When BaCoPaO5 (C2/c) is calculated with HSE06, the maximum absolute site-projected moment within Co spheres is 2.94 μB and the maximum absolute site-projected moment within O spheres is 0.18 μB.
When F on Se's site in Li8N2Se (I41md) is calculated with HSE06, the (+1/0) level relative to the valence band maximum is 1.75 eV, the (+1/0) level's depth below the conduction band minimum is 1.25 eV, the (0/−1) level relative to the valence band maximum is 2.52 eV and the (0/−1) level's depth below the conduction band minimum is 0.48 eV.
When Ti<sub>3</sub>O<sub>5</sub> (No. 36) is calculated with r2SCAN+U, the calculated smallest direct gap is 0.70 eV. Experimentally, Ti3O5 (C2/m) has a band gap of 0.14 eV.
When monoclinic BiO<sub>2</sub>(100) with a cubic GaP(100) overlayer is calculated with r2SCAN+rVV10, the W<sub>sep</sub> is 4.54 J m⁻², the shortest film–substrate distance is 1.52 Å and the interface dipole potential step ΔV is 0.61 eV.
We ran r2SCAN on the (001) surface of NiB (I41/amd) (ending in Ni over B) and found that its surface energy is 1.98 J m⁻².
We ran LDA on MnSi<sub>4</sub> (No. 229) and found that its lowest optical phonon frequency at Γ (imaginary shown as negative) is -105.7 1/cm.
When Sc3Ag4Zn4 (Immm) is calculated with r2SCAN, the Sc-3d N(E<sub>F</sub>) per eV per Sc atom is 1.15, the Ag-4d N(E<sub>F</sub>) per eV per Ag atom is 0.056 and the Zn-3d N(E<sub>F</sub>) per eV per Zn atom is 0.009.
When KCu<sub>4</sub>MgV<sub>3</sub>O<sub>13</sub> (No. 11) is calculated with HSE06, the maximum absolute site-projected moment within Cu spheres is 0.75 μB and the maximum absolute site-projected moment within O spheres is 0.17 μB.
We ran r2SCAN+rVV10 on La<sub>6</sub>SbAs<sub>2</sub>P<sub>3</sub> (No. 12) and found that its worst-axis resistivity scaling figure of merit ρ<sub>0</sub> × λ is 505 ×10⁻¹⁶ Ω m².
We ran LDA on BaZnPH (No. 156) (remark: doubtful: it includes the strain energy of another functional's geometry) and found that its heat of formation is -0.77 eV per atom.
When YGa2Ge2 (P-3m1) is calculated with r2SCAN, the Ge 4s orbital occupancy per atom is 1.3, the mean energy of the filled germanium 4s states measured from the Fermi level is -9.08 eV, the Ge 4p orbital occupancy per atom is 3.0 and the mean energy of the filled germanium 4p states measured from the Fermi level is -3.39 eV.
When AgInZrTe<sub>3</sub> (No. 11) is calculated with r2SCAN+rVV10, the EFG tensor eigenvalue V<sub>zz</sub> for Ag is 0.90 ×10²¹ V/m², the EFG asymmetry parameter η at the Ag site is 0.07, the EFG tensor eigenvalue V<sub>zz</sub> for In is 2.89 ×10²¹ V/m², the EFG asymmetry parameter η at the In site is 0.86, the In quadrupolar coupling constant C<sub>Q</sub> (absolute value) is 53.9 MHz and the max. NQR freq. (In) is 8.43 MHz.
We ran r2SCAN on TaVIr<sub>2</sub> (No. 123) and found that its unscreened Drude plasma frequency ħω_p is 4.96 eV, its energy of the lowest-lying plasmon is 14.07 eV, its solar absorptance α<sub>s</sub> (opaque) is 42 %, its T<sub>lum</sub> (film thickness 10 nm) is 18 % and its mean interband ε″ (800–2500 nm) is 31.
When Ba<sub>2</sub>HfSe<sub>3</sub>S (No. 71) is calculated with r2SCAN+rVV10 and r2SCAN, the α<sub>e</sub> is 1.57, the electron polaron stabilization energy is 40 meV, the polaron-renormalized electron effective mass is 0.43 m₀, the hole polaron coupling constant (Froehlich alpha) is 2.68, the hole-polaron binding energy E<sub>b</sub> is 69 meV and the polaron-renormalized hole effective mass is 1.8 m₀.
We ran r2SCAN + SOC on defect chalcopyrite ZnGa<sub>2</sub>Te<sub>4</sub> (No. 82) and found that its undoped a-axis Seebeck coefficient at 600 K is -131 μV K⁻¹, its undoped a-axis Seebeck coefficient at 900 K is -138 μV K⁻¹, its Seebeck coefficient along c at zero doping and T = 600 K is -158 μV K⁻¹ and its Seebeck coefficient along c at zero doping and T = 900 K is -84 μV K⁻¹.
We ran r2SCAN+rVV10 with HSE06 band edges on Cmcm ScSi(010) on Pnnm InS(100) (remark: this method failed a lab check: a barrier's change between two metals on one substrate) and found that its n-type Schottky barrier height is 0.64 eV and its p-type Schottky barrier height is 1.25 eV.
We ran HSE06 + SOC on mobile electrons in Sr<sub>2</sub>SiO<sub>4</sub> (No. 70) and found that its peak thermoelectric power factor per relaxation time at 300 K is 2.7 ×10¹⁰ W/(m K² s), its peak thermoelectric power factor per relaxation time at 600 K is 7.6 ×10¹⁰ W/(m K² s) and its peak thermoelectric power factor per relaxation time at 900 K is 14 ×10¹⁰ W/(m K² s).
When CsTlVCl6 (C2) is calculated with r2SCAN + SOC, the orbital magnetic moment of vanadium with spins along the b axis is -0.029 μB and the m<sub>L</sub>(V) with the spin axis along [0.45 0 1] is -0.036 μB.
When a La–Si defect pair (La<sub>Hf</sub>–Si<sub>Hf</sub>) in ordered Hf<sub>0.5</sub>Zr<sub>0.5</sub>O<sub>2</sub> (No. 7) (an ordered alloy) is calculated with HSE06 (remark: the host may rearrange around La_Hf–Si_Hf(+2); the host may rearrange around La_Hf(+1)), the association energy (positive = bound) for La<sub>Hf</sub><sup>•</sup> + Si<sub>Hf</sub><sup>•</sup> -> (La<sub>Hf</sub>–Si<sub>Hf</sub>)<sup>••</sup> is 0.41 eV.
We ran HSE06 on Bi substituting for Hf in melt-quenched amorphous O<sub>66.67</sub>Hf<sub>16.67</sub>Si<sub>16.67</sub> (mean over sites) (remark: this method missed its lab check; a learned potential made the glass; only 2 of 6 sites gave a value) and found that its vertical level position in the gap measured from E<sub>V</sub>, charge change 0 to +1 is 0.13 eV and its vertical charge transition level below the CBM, charge 0 to +1 is 5.85 eV.
We ran r2SCAN+rVV10 on Sr2CuAgSb2 (P-6m2) and found that its Sb 5p orbital occupancy per atom is 4.6 and its occupied Sb 5p band center relative to the valence band maximum is -2.89 eV.
We ran r2SCAN on Pt<sub>5</sub>GaP (No. 123) and found that its CIELAB lightness L* is 82, its a* value is 0.00, its b* (CIELAB color) is 0.00 and its chroma C* is 0.00.
We ran r2SCAN on Ni<sub>5</sub>Cu (No. 65) and found that its J<sub>s</sub> is 0.60 T and its spin polarisation P(E<sub>F</sub>) is -74 %.
When YWO<sub>4</sub> (No. 65) is calculated with r2SCAN+U, the elastic stiffness constant C<sub>44</sub> is 41.3 GPa, the elastic stiffness constant C<sub>55</sub> is 145 GPa and the elastic stiffness constant C<sub>66</sub> is 32.1 GPa.